Computed values

PdGa (space group P213); BLYP; cell volume per atom: 17 Å³ per atom [observed: volume = 14.68 Å³/atom (295 K, diffraction)]
triclinic C13H12Cl3N3Zn (space group P-1, no. 2); r2SCAN+rVV10; cell volume per atom: 11 Å³ per atom
orthorhombic O5 Pd3 Sr2 (space group Cmmm, no. 65); BEEF-vdW; cell volume per atom: 15 Å³ per atom
tetragonal Ag1 B1 Se2 (space group I-42d, no. 122); LDA; cell volume per atom: 18 Å³ per atom